First-principles data

1. K3BiF8 (C2/c, No. 15): r²SCAN volume 16.6 Å³/atom
2. HfZnGe2 (P4/nmm): r²SCAN volume 16.9 Å³/atom
3. Ge3ScGaTe6 (R3m, No. 160): r2SCAN+rVV10 volume 27.9 Å³/atom
4. TiNi2Pt8 (C2/m, No. 12): r²SCAN volume 14.5 Å³/atom
5. Tl2Ag2F7 (Cmmm): r²SCAN volume 15.2 Å³/atom
6. Cs5CuSbAs (R3m): PET-MAD-S 1.6 (machine-learned potential) volume 41.3 Å³/atom
7. LiNi3Al2 (P-3m1): r²SCAN volume 11.4 Å³/atom
8. LaGa2 (I41/amd, No. 141): r²SCAN volume 23.8 Å³/atom; vs measured: LaGa2 (P6/mmm): volume 23.71 Å³/atom (diffraction)
9. PtCo3Al4 (P4/mmm), +1.5% uniaxial strain along [110]: PET-MAD-S 1.6 (machine-learned potential) volume 12.1 Å³/atom
10. YPt5Ga2 (Immm, No. 71): r²SCAN volume 17.1 Å³/atom
11. Cr2GaC (P63/mmc): r²SCAN volume 11.9 Å³/atom
12. ordered AgIn0.5Ga0.5Te2 (I-4, No. 82): HSE volume 32.5 Å³/atom